TiCoGa5 in P4/mmm, pH: 7
functional: a Pourbaix diagram (r2SCAN, with tabulated energies of ions and oxides)
aqueous decomposition free energy ΔG_pbx at 1.23 V and pH 7: 5.09 eV per atom
fraction of atoms, not counting oxygen and hydrogen, that pass into solution or the gas phase at pH 7 and a potential of 1.23 V: 0.00 %
PBR based on oxygen-containing solid products (pH 7, 1.23 V): 1.8

BaPbAl4O2(BO3)4 in P-1, No. 2, pH: 7
functional: a Pourbaix diagram (r2SCAN, with tabulated energies of ions and oxides)
aqueous decomposition free energy ΔG_pbx at 1.23 V and pH 7: 0.14 eV per atom
fraction of atoms, not counting oxygen and hydrogen, that pass into solution or the gas phase at pH 7 and a potential of 1.23 V: 50 %